Electron affinity
- fluorine: 3.40 eV
- sodium: 0.55 eV
- osmium: 1.08 eV
- molybdenum: 0.75 eV
- rhenium: 0.060 eV
- scandium: 0.18 eV